Computed values

Calculations on Hf2SiGeS2 [P-4m2] with GGA-PBEsol yield a linear CTE α_avg (300 K) of 8.314 ppm/°C, a Gruneisen gamma at 300 K of 1.581, a constant-pressure heat capacity (Cp) at 300 K of 136.38 J/(mol K) and an absolute entropy at 298.15 K of 162.84 J/(mol K).
Calculations on NaPd₂In [I4/mmm, #139] with a learned potential, harmonic, at constant volume, on a structure that the potential relaxed and DFT didn't yield a harmonic heat capacity at 298 K by a learned potential of 94.8 J/(mol K).
With PBEsol, quasi-harmonic to first order, at constant pressure, with the electrons' part, if any, we obtain for Zr₅Sn₃N [P6₃/mcm, #193] an isobaric heat capacity C_p at 300 K (PBEsol) of 214.2 J/(mol K).
As measured, NaI (Fm-3m) at ambient pressure has a Grüneisen parameter of 1.74, a heat capacity of 52.1 J/(mol K) (298.15 K, evaluated compilation) and a standard entropy of 98.5 J/(mol K) (298 K). As measured, NaI (NaCl type, Fm-3m) at ambient pressure has a linear thermal expansion coefficient of 48 10⁻⁶/K. With GGA-PBEsol, we obtain for NaCl-type sodium iodide (NaI) (at p = 0.5 GPa) a linear CTE α_avg (300 K) of 35.48 ppm/°C, a Gruneisen gamma at 300 K of 1.666, a constant-pressure heat capacity (Cp) at 300 K of 51.42 J/(mol K) and an absolute entropy at 298.15 K of 94.96 J/(mol K).
Calculations on MgZnNF [Pmc2₁, #26] (element: Zn) with PET-OMAD, harmonic (on a structure that the potential relaxed and DFT didn't) yield an ω_upper/ω_lower of the lowest phonon gap (MLIP, 1 if none) of 1.18, a zero-point vibrational energy (ZPVE) from a machine-learning interatomic potential of 61.4 meV atom⁻¹, a vibrational entropy at 298 K from a machine-learning potential of 96.0 J/(mol K), a harmonic heat capacity at 298 K by a learned potential of 78.0 J/(mol K) and a Zn phonon band center (MLIP) of 179 cm^-1.
With GGA-PBEsol, we obtain for Cs2AgInCl6 double perovskite [Fm-3m] a wavenumber of the lowest-lying optical phonon at the Brillouin zone centre (negative if imaginary) of 35.78 cm^-1, a linear CTE α_avg (300 K) of 26.16 ppm/°C, a Gruneisen gamma at 300 K of 1.780, a constant-pressure heat capacity (Cp) at 300 K of 251.9 J/(mol K), an absolute entropy at 298.15 K of 463.0 J/(mol K) and a birefringence Δn (n_e − n_o) of 0.000.
With a learned potential, harmonic, on a structure that the potential relaxed and DFT didn't, we obtain for Heusler Pd₂HfAl an ω_upper/ω_lower of the lowest phonon gap (MLIP, 1 if none) of 1.51, a zero-point vibrational energy (ZPVE) from a machine-learning interatomic potential of 25.3 meV atom⁻¹ and a vibrational entropy at 298 K from a machine-learning potential of 162.0 J/(mol K).
In the lab, Cu (Fm-3m) at ambient pressure shows a linear thermal expansion coefficient of 16.5 10⁻⁶/K (298 K, CRC Handbook value), a Grüneisen parameter of 2.02 (298 K, from compiled expansion) and a heat capacity of 24.5 J/(mol K) (300 K). In the lab, Cu (native copper, Fm-3m) at ambient pressure shows a standard entropy of 33.15 J/(mol K) (298 K). With PET-OMAD-S (machine-learned potential), we obtain for fcc copper (Cu) (at p = 4.5 GPa) a linear CTE α_avg (300 K) of 14.20 ppm/°C, a Gruneisen gamma at 300 K of 2.105, a constant-pressure heat capacity (Cp) at 300 K of 23.95 J/(mol K) and an absolute entropy at 298.15 K of 30.41 J/(mol K).